Simulation summary

crystal	symmetry	case	theory	remark	result	experimental value
monoclinic arsenic triselenide	-	point defect Niᵢ	DD-RSH-CAM	further charges may be stable	double donor level (+2/+1) above Ev 1.62 eV; double donor level (+2/+1) below Ec 0.62 eV	-
MgY₄S₇	C2/m	-	DFT-r2SCAN	-	net magnetization 0.00 Bohr magnetons per atom	-
ScLu₃Se₃O₄	Amm2	constrained to the Lu₃ScS₃O₄ lattice	DFT-PBEsol	doubtful: the k-mesh, or the interpolation on it, may be too coarse	calculated band-gap energy 0.78 eV	-
InSc₃N₄	I4/mmm	-1% axial strain in the [001] direction	r2SCAN0	-	calculated direct band gap 2.780 eV	-
Li₂SiS₃	Cmc2₁	under an applied pressure of 8 GPa	DFT-PBEsol	-	lowest zone-center optical phonon frequency (negative if imaginary) 69.62 1/cm; ⟨ε∞⟩ 4.908; directionally averaged long-wavelength refractive index 2.215	-
Ga₂Fe₂YC	P4/mmm	under biaxial strain of +3% in the (001) plane	DFT-PBEsol	-	lowest zone-center optical phonon frequency (negative if imaginary) 131.7 1/cm	-
PtRh₄La₂As₃	P4̄m2	-	DFT-r2SCAN	-	free-carrier plasma frequency 3.41 eV; Fermi-surface rms average of vF 4.41 ×10⁵ m/s; electrical resistivity times electron MFP 19.4 ×10⁻¹⁶ Ω m²; smallest intraband plasma frequency 2.59 eV; maximum plasma frequency 3.75 eV; product of resistivity and electron mean free path along the most favourable axis 16.2 ×10⁻¹⁶ Ω m²	-
AlGa₂AsSb₂	P3m1	+1.5% axial strain in the [0001] direction	LAK	-	volume 28.8 A^3/atom	-
interfacial sulfur impurity on silicon lattice sites, NiSi(212) on Si(001)	-	1.69×10¹⁴ atoms/cm²	DFT-HSE06	the contact is strongly strained; a lone dopant may differ; an idealized interface; the same calculation in r2SCAN failed its lab check	segregation energy E_seg from the NiSi interior -1.26 eV	-
Ca5Pd2	P-1	Zr substituting for Ca (4-fold site), 1 in 20	r2SCAN+rVV10+SOC	doubtful: it includes the strain energy of another functional's geometry	energy of substitution 0.82 eV	-
HfSeH₂	R3̄m	ε_biax = -3% in the (0001) plane, all other strains zero	r2SCAN+D3(BJ)	-	lowest zone-center optical phonon frequency (negative if imaginary) 50.48 1/cm	-
Mn2Au8Al	C2/m	-	DFT-r2SCAN	-	free-carrier plasma frequency 4.42 eV; Fermi-surface rms average of vF 6.85 ×10⁵ m/s; electrical resistivity times electron MFP 18.2 ×10⁻¹⁶ Ω m²; smallest intraband plasma frequency 3.55 eV; maximum plasma frequency 5.26 eV; product of resistivity and electron mean free path along the most favourable axis 13.3 ×10⁻¹⁶ Ω m²	-
tin(II) phosphite (SnHPO₃)	Cc	-	DFT-HSE06	-	calculated smallest direct band-gap energy Eg,dir 4.64 eV; calculated SOC-corrected band gap 4.37 eV; calculated smallest direct gap including spin–orbit coupling (SOC) 4.62 eV	-
P-6m2 NbN(10-10) on F-43m ZnSe(110)	-	-	r2SCAN+rVV10	this method failed a lab check: work of separation	work of separation 0.353 J m⁻²	-
TeO3	R-3c	Li substituting for Te, 1 in 8	vdW-DF2	-	calculated largest energy gap near the Fermi level 0.306 eV; calculated occupied-unoccupied gap 0.000 eV	undoped TeO3 (R-3c): optical gap = 3.1 eV (at an unstated temperature, by diffuse reflectance)
MnV₃Nb₂	R3̄m	-	DFT-r2SCAN	-	principal component of the electric field gradient at the niobium site -3.04 ×10²¹ V/m²; η of the EFG at Nb 0.06; unsigned quadrupole coupling constant (QCC) of Nb 23.5 MHz; highest nuclear quadrupole resonance frequency of niobium 3.92 MHz; principal component of the electric field gradient at the vanadium site -0.70 ×10²¹ V/m²; η of the EFG at V 0.38	-
Ga₄AgCoSc₂	Amm2	-	DFT-r2SCAN	-	nearest-neighbour Co–Ga distance 2.45 Å; Ga–Ga nearest-neighbor distance 2.47 Å; nearest-neighbour Ag–Ga distance 2.58 Å; nearest-neighbour Sc–Co distance 2.70 Å; nearest-neighbour Sc–Ag distance 2.80 Å	-
IrZr₅	C2/m	-	DFT-r2SCAN	-	Re(ε) at 633 nm -2.7; ε2 at 633 nm 23	-
BiNi₄Sr₂Sb₃	P4̄m2	-	DFT-r2SCAN	-	principal component of the electric field gradient at the strontium site 1.44 ×10²¹ V/m²; η of the EFG at Sr 0.25; unsigned quadrupole coupling constant (QCC) of Sr 10.6 MHz; highest nuclear quadrupole resonance frequency of strontium 1.76 MHz; principal component of the electric field gradient at the bismuth site -55.3 ×10²¹ V/m²; η of the EFG at Bi 0.00	-
Rh₃TmB₂	P6/mmm	-	DFT-r2SCAN	-	density of electronic states at εF 0.35 per eV per atom	-
Fr₂TeSe₈	P1̄	-	r2SCAN+rVV10	-	Se–Se nearest-neighbor distance 2.33 Å; nearest-neighbour Te–Se distance 2.81 Å; nearest-neighbour Fr–Se distance 3.59 Å	-
DyLi₂IO₆	R3̄	-	DFT-r2SCAN	-	volume 11.5 A^3/atom	-
La6Ru2PtCl3	C2/m	-	r2SCAN+rVV10	-	principal component of the electric field gradient at the ruthenium site -6.72 ×10²¹ V/m²; η of the EFG at Ru 0.01; unsigned quadrupole coupling constant (QCC) of Ru 74.7 MHz; highest nuclear quadrupole resonance frequency of ruthenium 22.4 MHz	-
Ga₂Ni₃Mg₂	R3̄m	-	DFT-r2SCAN	-	450 nm reflectance 38 %; 550 nm reflectance 55 %; 633 nm reflectance 62 %; 650 nm reflectance 62 %	-
Rh₂Co₃	C2/m	-	DFT-r2SCAN	-	average Bader charge of Co 0.27 e; average Bader charge of Rh -0.41 e	-
Be₂ZnS₃	Fdd2	point defect V_Zn	r2SCAN with HSE06 band edges	further charges may be stable	transition level (+2/-1) above Ev 0.61 eV; transition level (+2/-1) below Ec 3.49 eV; double acceptor level (-1/-2) above Ev 1.60 eV; double acceptor level (-1/-2) below Ec 2.50 eV	-
barium hexafluorozirconate (BaZrF₆)	R3̄m	-	DFT-r2SCAN	-	effective mass of electrons 9.80 m_0	-
HfZrTi2Ge2	P4mm	1 + 1 superlattice	DFT-PBEsol	-	enthalpy of formation -0.78 eV atom⁻¹	-
R3̄m GeSb₂Te₄(0001)/P2₁/m V₂O₅(001)	-	-	r2SCAN+rVV10	-	work of separation 0.42 J m⁻²; d_min (film–substrate) 2.94 Å; interface dipole potential step ΔV -2.82 eV	-
AlGaSrTe₄	P4/nbm	constrained to the BaGaAlTe₄ lattice	DFT-PBEsol	-	lowest zone-center optical phonon frequency (negative if imaginary) 40.13 1/cm	-
amorphous Hf₀.₄₇La₀.₂₉Ta₀.₁₅Si₀.₀₉O₁.₉₃	-	-	r2SCAN+rVV10	a learned potential made the glass	dens. 7.456 g/cc; Young's modulus of elasticity 98.964 GPa; average coordination number of the cations 6.118; avg. bond length 2.181 Å; formation energy -3.578 eV atom⁻¹	-
Ga₄ZnMg₅	P4/mmm	-	DFT-r2SCAN	-	nearest-neighbour Mg–Zn distance 2.82 Å; nearest-neighbour Mg–Ga distance 2.89 Å	-